{"formula": "TaW3O8", "sg": "P3m1", "xc": "r²SCAN", "ρ [g/cm^3]": 10.63, "decomposition energy ΔE_d (compound minus competing phases) [meV/atom]": 64, "crystal binding energy relative to isolated atoms [eV/atom]": 6.83, "electronic density of states at the Fermi level N(E_F) [per eV per atom]": 0.36}
{"formula": "tetragonal NaClO4", "sg": "I41/a, no. 88", "xc": "r²SCAN", "ρ [g/cm^3]": 2.73, "decomposition energy ΔE_d (compound minus competing phases) [meV/atom]": 95, "crystal binding energy relative to isolated atoms [eV/atom]": 2.91, "experiment": "NaClO4 (Cmcm): cohesive energy = 2.818 eV per atom; NaClO4 (orthorhombic, Cmcm): density = 2.499 g/cm³ (293 K)"}
{"formula": "ZrIBr", "sg": "Pmn21", "xc": "r²SCAN+rVV10", "ρ [g/cm^3]": 5.68, "crystal binding energy relative to isolated atoms [eV/atom]": 4.22}
{"formula": "2H-SnS2", "sg": "P-3m1, no. 164", "case": "ultrathin sheet, 4-layer-thick film", "xc": "LDA", "energy of cleavage [J m-2]": 0.22}
{"formula": "hexagonal SrAgAs", "sg": "P63/mmc, no. 194", "xc": "HSEsol", "E_form [eV/atom]": -0.91}
{"formula": "cubic Fe6ZnGa", "sg": "Fm-3m, no. 225", "case": "double counting: fixed, kelvin: 600", "xc": "PBEsol+DMFT at 600 K with a fixed double counting, paramagnetic", "DMFT bandgap E_g in the PM phase [eV]": 0.0, "maximum persistent local magnetic moment along one axis in the paramagnetic state (DMFT) [μB]": 1.8, "max. local √⟨m_z²⟩ (DMFT) [μB]": 2.33}
{"formula": "orthorhombic Ba2CdTe3", "sg": "Pnma, no. 62", "xc": "r²SCAN+rVV10", "E_form [eV/atom]": -1.59}
{"formula": "monoclinic MnOs2O6", "sg": "C2/m, no. 12", "xc": "r²SCAN+U", "ρ [g/cm^3]": 8.92}
{"formula": "trigonal Mg2SiO4", "sg": "P-3m1, no. 164", "xc": "r²SCAN", "magnetization M [μB/atom]": 0.00}
{"formula": "hexagonal Mn3Co3SiP2", "sg": "P-6, no. 174", "xc": "GGA-PBE", "E_form [eV/atom]": -0.54}
{"formula": "antifluorite Li2Te", "xc": "GGA-PBEsol", "V/N [Å^3/atom]": 22.3, "experiment": "volume = 22.93 Å³/atom (diffraction)"}
{"formula": "tetragonal Cs2CaF4", "sg": "I4/mmm, no. 139", "xc": "r²SCAN", "V/N [Å^3/atom]": 21.4}
{"formula": "zincblende ZnSe", "sg": "F-43m, no. 216", "case": "+2% biaxial strain parallel to (111)", "xc": "GGA-PBE", "remark": "without LO-TO splitting", "top zone-centre optical mode [cm⁻¹]": 191, "experiment": "unstrained ZnSe (zinc blende, F-43m): highest zone-centre phonon = 205 cm⁻¹ (powder, 300 K, Raman scattering)"}
{"formula": "orthorhombic KCuAl2SeS3", "sg": "Ama2, no. 40", "xc": "r²SCAN+rVV10", "E_form [eV/atom]": -1.11}
{"formula": "tetragonal AcPtSi3", "sg": "I4mm, no. 107", "xc": "r²SCAN", "electrical resistivity due to phonon scattering at 300 K in the direction of highest conductivity, calculated with r²SCAN [μΩ-cm]": 14.01, "ρ_max/ρ_min over crystal directions in r2SCAN": 2.87, "phonon-limited resistivity at 77 K from the Ziman formula (r2SCAN) [μΩ-cm]": 2.12, "temperature coefficient of resistivity (TCR) due to electron-phonon scattering at 300 K, calculated with r2SCAN [% per K]": 0.39, "τ_Drude (300 K, r2SCAN) [fs]": 12.0, "Drude plasma frequency calculated with r2SCAN [eV]": 4.77}
{"formula": "tetragonal ThRh2B2C", "sg": "I4/mmm, no. 139", "xc": "r²SCAN", "ρ [g/cm^3]": 10.26, "decomposition energy ΔE_d (compound minus competing phases) [meV/atom]": -45, "crystal binding energy relative to isolated atoms [eV/atom]": 6.88, "electronic density of states at the Fermi level N(E_F) [per eV per atom]": 0.18}
{"formula": "Cs2LiScCl6", "sg": "Fm-3m", "xc": "r²SCAN+rVV10", "ρ [g/cm^3]": 3.34, "decomposition energy ΔE_d (compound minus competing phases) [meV/atom]": -21, "crystal binding energy relative to isolated atoms [eV/atom]": 3.99}
{"formula": "tetragonal ordered Cd0.5Zn0.5Te", "sg": "P-4m2, no. 115", "xc": "r²SCAN", "V/N [Å^3/atom]": 31.6}
{"formula": "TiFeP", "sg": "Pnma", "xc": "r²SCAN", "ρ [g/cm^3]": 6.12, "crystal binding energy relative to isolated atoms [eV/atom]": 5.22}
{"formula": "SnAs2S", "sg": "Pmn21", "case": "gap: HSE06, wavelength: 589, thickness: 500", "xc": "r²SCAN+rVV10 with independent particles and HSE06's gap, where absorption reaches 1 per μm", "remark": "by direct transitions alone, 0.21 eV above the indirect gap", "optical absorption edge taken at α = 1 μm⁻¹ [eV]": 1.06}
{"formula": "orthorhombic Sc4NCl6", "sg": "Pbam, no. 55", "xc": "r²SCAN+rVV10", "energy width ΔE of the transparent range above the lowest plasmon resonance [eV]": 0.00, "width of the photon-energy interval showing hyperbolic behaviour [eV]": 1.17, "chroma C*": 36, "L* colour parameter": 64, "redness (a*)": -18, "b* value": 31}
{"formula": "trigonal Ta2Si", "sg": "P-3m1, no. 164", "xc": "GGA-PBE", "density of states within about 0.2 eV of the Fermi energy [states/eV per atom]": 0.411, "average Fermi velocity [10⁵ m/s]": 4.598}
{"formula": "LiOH", "sg": "P213", "xc": "HSE", "calculated band gap [eV]": 6.46}
{"formula": "rocksalt LiF", "case": "at 5 GPa", "xc": "GGA-PBE", "calculated lowest direct band-gap energy E_dir [eV]": 9.403, "experiment": "LiF (rock-salt, Fm-3m) at ambient pressure: band gap = 14.0 eV (approximate)"}
{"formula": "rhombohedral LiAl(CO3)2", "sg": "R-3, no. 148", "xc": "HSE", "V/N [Å^3/atom]": 8.8}
{"formula": "rhombohedral ScAl(OH)6", "sg": "R-3, no. 148", "xc": "r²SCAN+rVV10", "ρ [g/cm^3]": 2.70, "decomposition energy ΔE_d (compound minus competing phases) [meV/atom]": 4, "crystal binding energy relative to isolated atoms [eV/atom]": 4.80}
{"formula": "4H-SiC", "sg": "P63mc", "case": "+1.5% biaxial strain in the (0001) plane", "xc": "RPBE", "lowest zone-centre optic mode frequency (negative when imaginary) [cm⁻¹]": 193.7}
{"formula": "HfZrO4", "sg": "Pc", "case": "-0.8% biaxial strain in the (001) plane", "xc": "HSE06@PBE", "calculated lowest direct band-gap energy E_dir [eV]": 6.212}
{"formula": "monoclinic Na3Mn2SbO6", "sg": "C2/m, no. 12", "xc": "r²SCAN+U", "average sound velocity v_m [km s⁻¹]": 3.90, "highest acoustic velocity v_max over all propagation directions [km s⁻¹]": 6.82, "lowest elastic wave velocity along any direction [km s⁻¹]": 3.03, "polycrystalline acoustic impedance [MRayl]": 28.9, "Cahill's glass limit of the phonon thermal conductivity at 300 K [W m⁻¹ K⁻¹]": 1.20}
{"formula": "monoclinic Hg2UO4", "sg": "P2/m, no. 10", "xc": "r²SCAN+rVV10, averaged at 300 K", "average effective mass of holes [m₀]": 2.13}
{"formula": "tetragonal RbBaCuZrO4", "sg": "P4/nmm, no. 129", "xc": "r²SCAN", "V/N [Å^3/atom]": 17.2}
{"formula": "rhombohedral AgZnScS3", "sg": "R3m, no. 160", "xc": "PBEsol, at 0 K, by one route", "spontaneous polarisation [μC cm⁻²]": 5.0}